First-principles data

orthorhombic SrTaS₃ in Pnma / r²SCAN / sizes of spin moments (with spin-orbit coupling, Ta) 0.20 μB
κ-AlF₃(110), terminated by 2 F (out of 3 F) over F (out of 3 F) and Al₂F₂, from the bulk band edges / HSE / surface ionization energy 14.39 eV
rock-salt EuSe / r2SCAN+rVV10 / elastic constant (C11) 132 GPa / elastic constant (C12) 8.3 GPa / elastic constant (C44) 24.3 GPa [measured: C11 116 GPa (cubic, 77 K), C12 12 GPa (cubic, 77 K), C44 22.8 GPa (cubic, 77 K)]
Na2LiY2B3N6 in Pn-3m / PBEsol, at the ground state's structure / estimated depth of Ce³⁺'s 5d level below the conduction band 0.07 eV
α-HC(NH₂)₂SnI₃ in Amm2 / r²SCAN / mean electronic permittivity 6.44 [measured: HC(NH2)2SnI3 (Amm2): electronic permittivity 8 (film, doped, Drude-Lorentz fit of mid-infrared reflectance near 1710 cm-1)]
trigonal Li₃HoSb₂ in P3̄m1 / r²SCAN / shear modulus 37.3 GPa / Young's modulus 88.7 GPa / Poisson ratio 0.19 / density 5.64 g/cm³ / hydrostatic bulk modulus 47.4 GPa / universal anisotropy index 0.79
orthorhombic Ca₂Ge, samarium-on-calcium substitution, Wyckoff position 4c at (0.15, 0.25, 0.58), growth conditions giving the defect its lowest formation energy / r2SCAN with HSE06 band edges / formation energy with Fermi level in mid gap 0.08 eV
rutile GeO2 in P42/mnm, C on O's site / DD-RSH-CAM (remark: further charges may be stable) / emission width at 300 K (hole capture at charge -1) 0.68 eV
triclinic TlAuH₂Cl₈ in P1̄ / r2SCAN+rVV10 / mean phonon frequency (Tl) 79 cm-1 / mean phonon frequency (Au) 116 cm-1 / mean phonon frequency (H) 1091 cm-1 / mean phonon frequency (Cl) 165 cm-1
tetragonal CuMg₃₀MnO₃₂ in P4/mmm / r2SCAN+U / effective density of valence states at 300 K 4.8e+20 per cm³ / distance to the next valence band of its spin 0.00 eV / distance to the valence top of the other spin 0.66 eV
tetragonal Rb₂TlPaF₈ in I4̄m2 / r²SCAN / nearest neighbours (Pa–F) 2.22 Å / nearest neighbours (Rb–F) 2.83 Å / nearest neighbours (Tl–F) 2.83 Å
Cs(111) (Im3̄m) on MoS₂(0001) (P6₃/mmc) / r2SCAN+rVV10 (remark: this method failed a lab check: work of separation) / work of separation 0.56 J/m²
monoclinic Sr₂CrRuO₆ in C2/m / HSE / sizes of the largest moments within atomic spheres (Cr) 2.33 μB / sizes of the largest moments within atomic spheres (Ru) 1.57 μB / sizes of the largest moments within atomic spheres (O) 0.11 μB
C6H8Tl2O4 in P-1 / LDA (remark: doubtful: it includes the strain energy of another functional's geometry) / formation energy -0.44 eV per atom
orthorhombic Sr₂InAlS₅(010) in Cmc2₁, terminated by half a plane of S over S, from the bulk band edges / r²SCAN / surface electron affinity 4.27 eV
β-Cu₂V₂O₇ / r2SCAN+U, with HSE06's ε∞ / highest vibration at Γ, with the longitudinal shift 1026 cm⁻¹ / largest principal refractive index 2.11
orthorhombic Cd₃SeS₂ in Fdd2, selenium self-interstitial / r2SCAN+rVV10 with HSE06 band edges / zero phonon line (electron capture at charge +1) 1.37 eV / relaxation energy (electron capture at charge +1) 0.36 eV / mean phonon energy (electron capture at charge +1) 25 meV / classical barrier to nonradiative capture (electron capture at charge +1) 0.70 eV / emission peak if radiative (electron capture at charge +1) 1.01 eV / emission width at 300 K (electron capture at charge +1) 0.33 eV
monoclinic HfTi₂Ni₃PdAs₄ in Pm / r2SCAN + spin-orbit coupling (remark: The undoped crystal's own electrons and holes change the coefficient by 10 μV/K or more up to 10²⁰ per cm³ at 300 K, up to 10²¹ at 600 K and up to 10²¹ at 900 K, and the second set's often at heavier doping and lower temperature too. Those values, of which some even have their sign reversed, hang on the overlap, and on giving electrons and holes the same relaxation time. r2SCAN can close a real gap. HSE06 gives these bands no gap) / undoped conductivity over relaxation time (best conducting, 300 K) 24 ×10¹⁸ per Ω m s / undoped conductivity over relaxation time (best conducting, 600 K) 32 ×10¹⁸ per Ω m s / undoped conductivity over relaxation time (best conducting, 900 K) 41 ×10¹⁸ per Ω m s / undoped conductivity over relaxation time (second, 300 K) 9.7 ×10¹⁸ per Ω m s / undoped conductivity over relaxation time (second, 600 K) 14 ×10¹⁸ per Ω m s / undoped conductivity over relaxation time (second, 900 K) 18 ×10¹⁸ per Ω m s
K2ZrO3 in P63/mcm / HSE06+D3 / net magnetic moment 0.00 μB per atom
trigonal HfZrCTe in P3̄m1 / r²SCAN / reflectance (450 nm) 35 % / reflectance (550 nm) 42 % / reflectance (633 nm) 50 % / reflectance (650 nm) 51 %
tetragonal ordered Mg₀.₂₅Zn₀.₇₅Se in I4̄2m, electrons / r2SCAN + spin-orbit coupling / Seebeck coefficient at 900 K (doping 1e+18 per cm³) -400 μV/K / Seebeck coefficient at 900 K (doping 1e+19 per cm³) -211 μV/K / Seebeck coefficient at 900 K (doping 1e+20 per cm³) -74 μV/K
rhombohedral K₄La₃YS₈ in R3̄m / r2SCAN+rVV10 / electron mass (in the ab plane) 0.69 m_e / electron mass (along c) 0.87 m_e
monoclinic La₂NiRu in P2₁/m / r²SCAN / electrons per atom (filled shells, Ru 4d) 7.5 / band centre from the Fermi level (filled shells, Ru 4d) -1.73 eV
cubic BaLaAlHfO₆ in F4̄3m, neutral oxygen vacancy / HSEsol / change of the net moment by a vacancy 0.00 μB
triclinic Cs₃LiTi₇O₁₆ in P1, barium-on-cesium substitution, 1a (0.69, 0.32, 1.02) / DD-RSH-CAM (remark: further charges may be stable) / transition level above valence band (+1/0) 4.51 eV
trigonal LiMn₂ZrSe₆ in P3̄m1 / r2SCAN+rVV10 / plasma frequency 1.69 eV / rms Fermi velocity 3.45 ×10⁵ m/s / resistivity times mean free path 64.4 ×10⁻¹⁶ Ω m² / lowest plasma frequency 0.69 eV / highest plasma frequency 2.02 eV / resistivity times mean free path along best axis 46.5 ×10⁻¹⁶ Ω m²
CsGdHgSe3 in Cmcm / r2SCAN+rVV10 / bulk modulus 28 GPa
hexagonal InTa₇O₁₉ in P6̄c2 / r2SCAN+rVV10 / net magnetic moment 0.00 μB per atom
Ba2Cd(OH)6 in P21/c / r2SCAN shifted to the HSE06 gap / refractive index at long wavelengths 1.72 / electronic permittivity 2.96 / refractive index at 589 nm 1.74 / birefringence at long wavelengths 0.008 / birefringence at 589 nm 0.008 / Abbe number 50
tetragonal Sr₂Au₇In in P4̄m2 / r²SCAN / bulk modulus 77 GPa
orthorhombic Sc₆Ni₂Ru in Immm, 99Ru Mössbauer spectrum / r²SCAN / mean isomer shift against Ru metal 0.05 mm/s
V5RhGe2 in P-4m2 / r²SCAN / nearest neighbours (V–V) 2.34 Å / nearest neighbours (V–Rh) 2.39 Å / nearest neighbours (V–Ge) 2.63 Å